First-principles data

Compound	Symmetry	lab value	Theory	Remark	Result
Ti10NiSnSb4	I422	-	r²SCAN	-	hull distance 7 meV/atom; cohesive energy of the solid 4.59 eV per atom; DOS at the Fermi level 0.72 per eV per atom; unrenormalised electronic heat capacity coefficient 27.2 mJ/(mol K²); crystal density 6.66 g/cc; formation energy with SOC -0.529 eV per atom
TlIrOsO6	Imma	-	r²SCAN	-	hull distance 62 meV/atom; cohesive energy of the solid 4.78 eV per atom; DOS at the Fermi level 0.50 per eV per atom; unrenormalised electronic heat capacity coefficient 10.62 mJ/(mol K²); crystal density 8.91 g/cc; formation energy with SOC -0.957 eV per atom
Os2SmSi2	I4/mmm, #139	-	r²SCAN	4f levels left out	hull distance 0.0 meV/atom; DOS at the Fermi level 0.49 per eV per atom; unrenormalised electronic heat capacity coefficient 5.80 mJ/(mol K²); crystal density 11.43 g/cc; formation energy with SOC -0.782 eV per atom
SnY4Te2S	Imma, #74	-	r²SCAN+rVV10	-	hull distance 51 meV/atom; cohesive energy of the solid 5.21 eV per atom; DOS at the Fermi level 0.38 per eV per atom; unrenormalised electronic heat capacity coefficient 7.12 mJ/(mol K²); crystal density 5.79 g/cc; formation energy with SOC -1.594 eV per atom
Sn4Pd3NiBa2	P-4m2, #115	-	r²SCAN	-	hull distance 32 meV/atom; cohesive energy of the solid 4.05 eV per atom; DOS at the Fermi level 0.58 per eV per atom; unrenormalised electronic heat capacity coefficient 13.7 mJ/(mol K²); crystal density 7.78 g/cc; formation energy with SOC -0.643 eV per atom
CuCaN	P4/mmm, #123	-	r²SCAN	-	hull distance 89 meV/atom; cohesive energy of the solid 4.16 eV per atom; DOS at the Fermi level 0.15 per eV per atom; unrenormalised electronic heat capacity coefficient 1.05 mJ/(mol K²); crystal density 4.26 g/cc
Au5PtSc6	Immm, #71	-	r²SCAN	-	hull distance 6 meV/atom; cohesive energy of the solid 4.84 eV per atom; DOS at the Fermi level 0.58 per eV per atom; unrenormalised electronic heat capacity coefficient 16.4 mJ/(mol K²); crystal density 10.51 g/cc; formation energy with SOC -0.954 eV per atom
Al4AuYGe2	R-3m, #166	-	r²SCAN	-	hull distance 0.0 meV/atom; cohesive energy of the solid 4.22 eV per atom; DOS at the Fermi level 0.18 per eV per atom; unrenormalised electronic heat capacity coefficient 3.44 mJ/(mol K²); crystal density 5.66 g/cc; formation energy with SOC -0.530 eV per atom
Co9YLa2	R-3m, #166	-	r²SCAN	-	hull distance 86 meV/atom; cohesive energy of the solid 4.53 eV per atom; DOS at the Fermi level 0.82 per eV per atom; unrenormalised electronic heat capacity coefficient 23.3 mJ/(mol K²); crystal density 8.04 g/cc
PtCa2Ge3	P6/mmm, #191	-	r²SCAN	-	hull distance 0.0 meV/atom; cohesive energy of the solid 4.40 eV per atom; DOS at the Fermi level 0.23 per eV per atom; unrenormalised electronic heat capacity coefficient 3.30 mJ/(mol K²); crystal density 6.25 g/cc; formation energy with SOC -0.807 eV per atom
AuZrY	P21/m, #11	-	r²SCAN	-	hull distance 81 meV/atom; cohesive energy of the solid 4.97 eV per atom; DOS at the Fermi level 0.83 per eV per atom; unrenormalised electronic heat capacity coefficient 5.85 mJ/(mol K²); crystal density 8.71 g/cc; formation energy with SOC -0.590 eV per atom
CoMgY	Cmcm, #63	-	r²SCAN	-	hull distance 14 meV/atom; cohesive energy of the solid 3.63 eV per atom; DOS at the Fermi level 0.43 per eV per atom; unrenormalised electronic heat capacity coefficient 3.06 mJ/(mol K²); crystal density 4.33 g/cc
Ni9S10	P-1	-	r²SCAN	-	hull distance 39 meV/atom; cohesive energy of the solid 4.21 eV per atom; DOS at the Fermi level 0.40 per eV per atom; unrenormalised electronic heat capacity coefficient 17.9 mJ/(mol K²); crystal density 5.18 g/cc
CuSc2Y	Pnma, #62	-	r²SCAN	-	hull distance 48 meV/atom; cohesive energy of the solid 4.12 eV per atom; DOS at the Fermi level 0.62 per eV per atom; unrenormalised electronic heat capacity coefficient 5.84 mJ/(mol K²); crystal density 4.31 g/cc
VMnB3	Cmcm	-	r²SCAN	-	hull distance 0.0 meV/atom; cohesive energy of the solid 5.97 eV per atom; DOS at the Fermi level 0.33 per eV per atom; unrenormalised electronic heat capacity coefficient 3.90 mJ/(mol K²); crystal density 5.73 g/cc
EuIrGa2	Cmcm	-	r²SCAN	-	hull distance 17 meV/atom; cohesive energy of the solid 4.43 eV per atom; DOS at the Fermi level 0.76 per eV per atom; unrenormalised electronic heat capacity coefficient 7.16 mJ/(mol K²); crystal density 10.02 g/cc; formation energy with SOC -0.683 eV per atom
Co4RhIr	Immm	-	r²SCAN	-	hull distance 40 meV/atom; cohesive energy of the solid 5.22 eV per atom; DOS at the Fermi level 0.52 per eV per atom; unrenormalised electronic heat capacity coefficient 7.32 mJ/(mol K²); crystal density 12.09 g/cc; formation energy with SOC 0.027 eV per atom
HfZr3Sb2As2	P3m1	-	r²SCAN	-	hull distance 0.0 meV/atom; cohesive energy of the solid 5.37 eV per atom; DOS at the Fermi level 0.27 per eV per atom; unrenormalised electronic heat capacity coefficient 5.04 mJ/(mol K²); crystal density 7.90 g/cc; formation energy with SOC -1.086 eV per atom
Al2Pd4La3	C2/m, #12	-	r²SCAN	-	hull distance 25 meV/atom; cohesive energy of the solid 4.78 eV per atom; DOS at the Fermi level 0.64 per eV per atom; unrenormalised electronic heat capacity coefficient 13.50 mJ/(mol K²); crystal density 7.36 g/cc
PtMg2	Pnma, #62	PtMg2 (I4/mcm): formation enthalpy -195.6 kJ/mol (powder, 298 K, solution calorimetry in tin)	r²SCAN	-	hull distance 26 meV/atom; cohesive energy of the solid 3.75 eV per atom; DOS at the Fermi level 0.30 per eV per atom; unrenormalised electronic heat capacity coefficient 2.10 mJ/(mol K²); crystal density 7.47 g/cc; formation energy with SOC -0.680 eV per atom
FeCu2K3Cl9	C2/m, #12	-	r²SCAN+U	-	hull distance 37 meV/atom; DOS at the Fermi level 0.09 per eV per atom; unrenormalised electronic heat capacity coefficient 3.1 mJ/(mol K²); crystal density 2.91 g/cc
SnAu	P21/m, #11	SnAu (P63/mmc): formation enthalpy -30.5 kJ/mol (at 273 K, by metal solution calorimetry); SnAu (δ, NiAs type, P63/mmc): density 11.74 g/cm³	r²SCAN	-	hull distance 34 meV/atom; cohesive energy of the solid 3.44 eV per atom; DOS at the Fermi level 0.40 per eV per atom; unrenormalised electronic heat capacity coefficient 1.90 mJ/(mol K²); crystal density 11.84 g/cc; formation energy with SOC -0.095 eV per atom
Al3Ir2RhHf3	P-62m, #189	-	r²SCAN	-	hull distance 1 meV/atom; cohesive energy of the solid 6.49 eV per atom; DOS at the Fermi level 0.45 per eV per atom; unrenormalised electronic heat capacity coefficient 9.45 mJ/(mol K²); crystal density 12.05 g/cc; formation energy with SOC -0.985 eV per atom
V4TiZr	I-4m2, #119	-	r²SCAN	-	hull distance 97 meV/atom; cohesive energy of the solid 4.76 eV per atom; DOS at the Fermi level 1.65 per eV per atom; unrenormalised electronic heat capacity coefficient 23.34 mJ/(mol K²); crystal density 5.94 g/cc
Al4Cu2Ir	Cmmm, #65	-	r²SCAN	-	hull distance 0.0 meV/atom; cohesive energy of the solid 4.71 eV per atom; DOS at the Fermi level 0.23 per eV per atom; unrenormalised electronic heat capacity coefficient 3.85 mJ/(mol K²); crystal density 7.07 g/cc; formation energy with SOC -0.523 eV per atom
Sc5Pd4In	P4/mmm	-	r²SCAN	-	hull distance 13 meV/atom; cohesive energy of the solid 4.73 eV per atom; DOS at the Fermi level 0.61 per eV per atom; unrenormalised electronic heat capacity coefficient 14.3 mJ/(mol K²); crystal density 6.77 g/cc
TaMgCa2O6	P21/c, #14	-	r²SCAN	-	hull distance 105 meV/atom; cohesive energy of the solid 6.09 eV per atom; DOS at the Fermi level 0.59 per eV per atom; unrenormalised electronic heat capacity coefficient 13.9 mJ/(mol K²); crystal density 5.30 g/cc; formation energy with SOC -2.997 eV per atom
Ni3Co2	C2/m, #12	Co0.4Ni0.6 (alloy, Fm-3m): density 9 g/cm³ (film, electrodeposited)	r²SCAN	-	hull distance 110 meV/atom; cohesive energy of the solid 4.59 eV per atom; DOS at the Fermi level 0.99 per eV per atom; unrenormalised electronic heat capacity coefficient 11.60 mJ/(mol K²); crystal density 9.06 g/cc
Y8Ge5Sb	I-4, #82	-	r²SCAN	-	hull distance 19 meV/atom; cohesive energy of the solid 4.95 eV per atom; DOS at the Fermi level 0.57 per eV per atom; unrenormalised electronic heat capacity coefficient 18.9 mJ/(mol K²); crystal density 5.61 g/cc; formation energy with SOC -1.034 eV per atom
Ag3O2(SeO4)	Cmc21	-	r²SCAN	-	hull distance 87 meV/atom; cohesive energy of the solid 3.14 eV per atom; DOS at the Fermi level 0.17 per eV per atom; unrenormalised electronic heat capacity coefficient 4.1 mJ/(mol K²); crystal density 5.87 g/cc
Pt2LaSi3	I4/mmm, #139	-	r²SCAN	-	hull distance 95 meV/atom; cohesive energy of the solid 5.79 eV per atom; DOS at the Fermi level 0.58 per eV per atom; unrenormalised electronic heat capacity coefficient 8.16 mJ/(mol K²); crystal density 9.24 g/cc; formation energy with SOC -0.898 eV per atom
Al4Au8La	I4/mmm, #139	-	r²SCAN	-	hull distance 18 meV/atom; cohesive energy of the solid 4.02 eV per atom; DOS at the Fermi level 0.38 per eV per atom; unrenormalised electronic heat capacity coefficient 11.6 mJ/(mol K²); crystal density 12.92 g/cc; formation energy with SOC -0.525 eV per atom